Simulation summary

Formula, Space group, Case, Theory, Remark, Result, lab value
Hf2ZrS4Se2, -, "neutral S monovacancy (V_S) (site 3 of 4) in a sheet, periodic cell with 27 atoms", HSE12, doubtful, EA 4.54 eV, -
AgMgF3, "R-3c, rhombohedral", -, r2SCAN, -, effective hole mass parallel to the ab plane 4.6 mₑ; c-axis hole effective mass 21 mₑ, -
CuZn, "C2/m, monoclinic", -, r2SCAN, -, atomic volume 12.5 Å^3/atom, CuZn (Pm-3m): volume 12.77 Å³/atom (diffraction)
Li4Pt3Si, "R32, rhombohedral", -, r2SCAN, -, atomic volume 14.2 Å^3/atom, -
Y5MgAg4, "P4/mmm, tetragonal", -, r2SCAN, -, lightness in the CIE L*a*b* color space 74; CIELAB a* 3; b* (CIELAB color) 6; C* value in CIELAB color space 7, -
LaPdAs, P63/mmc, electrons, HSE06 with spin–orbit coupling, -, thermoelectric power at 600 K and a carrier density of 1e+20 cm⁻³ -16 uV/K; thermoelectric power at 600 K and a carrier density of 1e+21 cm⁻³ -73 uV/K, -
C10H24AlNO, "P-1, triclinic", -, r2SCAN+rVV10, -, nearest-neighbour H–C distance 1.09 Å; nearest-neighbour N–C distance 1.45 Å; nearest-neighbour N–O distance 1.45 Å; shortest C–C bond length 1.53 Å; nearest-neighbour Al–O distance 1.86 Å, -
Rb2CeBr4Cl2, "C2/m, monoclinic", -, r2SCAN+rVV10, -, electron DOS effective mass 39 mₑ; 300 K effective density of conduction-band states NC 6e+21 cm⁻³; energy separation to the next conduction band 0.16 eV; valence-band hole effective mass 3.1 mₑ; hole density-of-states effective mass 5.8 mₑ; hole effective density of states (Nv) at 300 K 3.5e+20 cm⁻³, -